{"compound": "LaNiAsO", "space_group": "P4/nmm", "method": "r2SCAN", "ρ_calc [g/cm³]": 6.87}
{"compound": "(001) In3AlN4 surface", "space_group": "Cm", "system": "terminated by half a plane of In over In and N, from the bulk band edges", "method": "r2SCAN", "conduction band minimum below the vacuum level [eV]": 4.21}
{"compound": "RhPt12Ga3", "space_group": "P4/mmm", "method": "r2SCAN", "size of the spin moment per rhodium atom with spin-orbit interaction included [μB]": 0.77, "total spin magnetic moment with spin-orbit coupling [μB per formula unit]": 1.56}
{"compound": "MgCu4ZnGa2", "space_group": "P4/mmm", "method": "r2SCAN", "L* value": 82, "colour parameter a*": -2, "CIELAB b* (+ yellow, − blue)": -4, "C* value in CIELAB color space": 4}
{"compound": "Hf2AsN", "space_group": "P63/mmc", "method": "r2SCAN", "E_form [eV/atom]": -1.42}
{"compound": "Pd2SnGe", "space_group": "P21/m", "method": "r2SCAN", "plasma energy [eV]": 5.08, "√⟨v_F²⟩ [×10⁵ m/s]": 7.60, "ρλ [×10⁻¹⁶ Ω m²]": 15.7, "minimum unscreened plasma frequency [eV]": 4.58, "maximum Drude plasma frequency [eV]": 5.49, "resistivity–mean free path product along the best axis [×10⁻¹⁶ Ω m²]": 13.7}
{"compound": "TbCrO4", "space_group": "I41/a", "method": "r2SCAN+U", "electron effective mass in the ab plane [mₑ]": 1.6, "electron effective mass along c [mₑ]": 5.3}
{"compound": "Rb3Na2MgF9", "space_group": "P-3m1", "method": "r2SCAN", "μ_0M_s [T]": 0.10, "spin polarization at the Fermi level [%]": -100}
{"compound": "niobium monoarsenide", "space_group": "I41md", "system": "neutral Nb vacancy, in the niobium-rich limit", "method": "r2SCAN", "unrelaxed E_form [eV]": 3.85, "change in net magnetic moment [μB]": 0.0}
{"compound": "germanium(II) selenide", "space_group": "Pmmn", "method": "r2SCAN", "elastic shear modulus [GPa]": 20.0, "Young's modulus [GPa]": 47.9, "Poisson's ratio": 0.20, "ρ_calc [g/cm³]": 5.30, "bulk modulus under hydrostatic loading [GPa]": 17.6, "universal anisotropic index": 9.0, "experiment": "GeSe (Pnma): bulk modulus 37.9 GPa; GeSe (orthorhombic, Pnma): density 5.6 g/cm³ (298 K)"}
{"compound": "La2ScS3", "space_group": "P-3m1", "method": "r2SCAN", "visible light transmission (VLT) through a 10 nm film [%]": 77, "width of the hyperbolic frequency range [eV]": 0.00, "mean interband ε″ (800–2500 nm)": 8.0}
{"compound": "ZnAg5", "space_group": "P4/mmm", "method": "mBEEF", "DOS within ~0.2 eV of E_F [states/eV per atom]": 0.267}
{"compound": "Na2AgTlBr5Cl", "space_group": "P1", "method": "PBEsol", "E_form [eV/atom]": -1.02}
{"compound": "Cu2TeF6", "space_group": "R-3", "method": "r2SCAN+D3(BJ)", "remark": "doubtful", "orientationally averaged effective hole mass (harmonic average) [mₑ]": 7.771}
{"compound": "Y2NiCuC", "space_group": "P4/mmm", "method": "r2SCAN", "zz component of the Y electric-field-gradient tensor in its principal axis system [×10²¹ V/m²]": -16.9, "Y quadrupolar asymmetry parameter η_Q": 0.12, "zz component of the Ni electric-field-gradient tensor in its principal axis system [×10²¹ V/m²]": -5.99, "Ni quadrupolar asymmetry parameter η_Q": 0.00, "magnitude of e²qQ/h at the Ni site [MHz]": 23.5, "highest ν_NQR(Ni) [MHz]": 11.7}
{"compound": "Cd0.3125Mg0.6875S0.5625Te0.4375/CdS0.25Se0.625Te0.125 heterojunction, strained to CdSe (001)", "method": "HSE06 + spin-orbit coupling", "electron barrier from Cd0.3125Mg0.6875S0.5625Te0.4375 into CdS0.25Se0.625Te0.125 [eV]": -0.949, "hole barrier from Cd0.3125Mg0.6875S0.5625Te0.4375 into CdS0.25Se0.625Te0.125 [eV]": -0.013, "calculated band gap of Cd0.3125Mg0.6875S0.5625Te0.4375 [eV]": 2.287, "calculated band gap of CdS0.25Se0.625Te0.125 [eV]": 1.325}
{"compound": "CdBeS2", "space_group": "Pna21", "system": "for T = 300 K", "method": "r2SCAN", "percentage ratio of third-order to harmonic forces under classical thermal sampling": 19, "4ph percentage of the scattering rate of heat-carrying modes": 8, "coherence contribution to lattice thermal conductivity in percent": 2}
{"compound": "(11-22) CoCuSb2 surface", "space_group": "P-3m1", "method": "r2SCAN", "surface energy per unit area [J/m²]": 0.91}
{"compound": "Si0.40625Ge0.59375/Si0.90625Sn0.09375 heterojunction, strained to Si0.5Ge0.5 (001)", "method": "HSE06 + spin-orbit coupling", "calculated band gap of Si0.40625Ge0.59375 [eV]": 0.955, "calculated band gap of Si0.90625Sn0.09375 [eV]": 0.839}
{"compound": "P63/mmc YSF(10-10) on Pnma CsPbBr3(010)", "method": "r2SCAN+rVV10", "ideal work of separation [J/m²]": 0.436, "minimum distance across the interface d_min [Å]": 2.59, "interface dipole [eV]": 0.0330}
{"compound": "Pb2OF2", "space_group": "P42/nmc", "system": "electrons", "method": "r2SCAN + spin-orbit coupling", "maximum power factor divided by relaxation time at 300 K [×10¹⁰ W/(m K² s)]": 3.3, "maximum power factor divided by relaxation time at 600 K [×10¹⁰ W/(m K² s)]": 9.1, "maximum power factor divided by relaxation time at 900 K [×10¹⁰ W/(m K² s)]": 16}
{"compound": "Sc4Pt4Bi3Sb", "space_group": "P-43m", "method": "BEEF-vdW", "alloy formation enthalpy from the F-43m parent compounds ScPtSb and ScPtBi [meV per atom]": 1.734}
{"compound": "AgTa4S8", "space_group": "P63/mmc", "method": "r2SCAN", "plasma energy [eV]": 2.07, "√⟨v_F²⟩ [×10⁵ m/s]": 2.84, "ρλ [×10⁻¹⁶ Ω m²]": 33.4, "minimum unscreened plasma frequency [eV]": 0.75, "maximum Drude plasma frequency [eV]": 2.48, "resistivity–mean free path product along the best axis [×10⁻¹⁶ Ω m²]": 23.5}
{"compound": "carbon dioxide", "space_group": "R-3c", "method": "HSE06+D3(BJ)", "lowest zone-centre optic mode frequency (negative when imaginary) [cm^-1]": 10.41}